{"formula": "NaAsS2", "sg": "P21/c", "xc": "HSE06+D3", "volume [Å³ per atom]": 21.3, "lab value": "volume = 23.13 Å³/atom (diffraction)"}
{"formula": "Ba-Cu-In-Bi compound Ba₄CuInBi₄", "sg": "Amm2, No. 38", "xc": "r2SCAN", "volume [Å³ per atom]": 39.1}
{"formula": "K2SrLa3Ca6", "sg": "I4mm", "xc": "SOGGA", "volume [Å³ per atom]": 44.2}
{"formula": "carbon disulfide", "sg": "P4₂/mnm, No. 136", "xc": "LDA", "volume [Å³ per atom]": 22.9}